Al2SbP in P-4m2, #115 | HSE06 | calculated bandgap 1.23 eV
Ge3(PO4)F3 in R3, #146 | r2SCAN | calculated bandgap 4.83 eV
Rh2PdAuNi4Ge4 in I4mm, #107, (001) in-plane biaxial strain of +1.6% | HSEsol | calculated bandgap 0.00 eV
delafossite SmCuO2 | HSE06 (remark: 4f levels left out) | calculated bandgap 3.80 eV
Cu3AsSe4 in P-43m, #215 | MS2 | calculated bandgap 0.00 eV; vs observed: Cu3AsSe4 (I-42m): band gap = 0.88 eV (298 K)
Sr2AgBiS4 in P2/m | HSE06 | calculated bandgap 1.83 eV
NaNd5Se8 in I-4, #82 | DD-r²SCANH (remark: 4f levels left out) | calculated bandgap 2.56 eV
Co2MnTe6 in C2/m, #12 | r²SCAN+rVV10 | calculated bandgap 0.00 eV
La3Ga2 in I4/mmm, #139, +3% biaxial strain parallel to (001), zero out-of-plane strain | HSE06 | calculated bandgap 0.00 eV
MgGaVO4 in P4122, #91 | r²SCAN+U | calculated bandgap 1.48 eV
CsSmMo2O8 in P-3m1, #164 | HSE06 (remark: 4f levels left out) | calculated bandgap 5.56 eV
NbSeSH in P3m1, #156, superlattice period 3 + 3 | HSE06+D3(BJ) | calculated bandgap 1.89 eV
Ag3IrBr2Cl6 in C2/m, #12 | HSE06 | calculated bandgap 0.00 eV
AgPd(IO3)3 in P-1, #2 | HSE06 (remark: it relaxed far from the starting structure) | calculated bandgap 3.49 eV
BiSc2NpO8 in Cmmm, #65 | HSE06 | calculated bandgap 1.12 eV
SrZrN2 in R-3m | HSE06 | calculated bandgap 1.17 eV
ZnBeS2 in Pna21, #33 | GW (G0W0 from r²SCAN) | calculated bandgap 5.25 eV
LiBi4Nb3O14 in C2/c, #15 | HSE06 | calculated bandgap 3.99 eV; vs observed: band gap = 3.0 eV (UV-visible spectra)
ScZnGa in P-62m, #189 | PBEsol | calculated bandgap 0.00 eV
Rh2GaAs in Pmn21 | HSE06 | calculated bandgap 0.00 eV
TiSi2O6 in P-31m, #162 | HSE06 | calculated bandgap 3.87 eV
Au7In6Sb2 in P-3m1, #164, (0001) surface, 18.7 Å thin film | HISS | calculated bandgap 0.00 eV
TiClBr3 in Cc, #9 | HSE06+D3(BJ) | calculated bandgap 2.82 eV
CaInClBr2 in Cmcm, (100) surface, 8.5 Å film | HISS | calculated bandgap 3.78 eV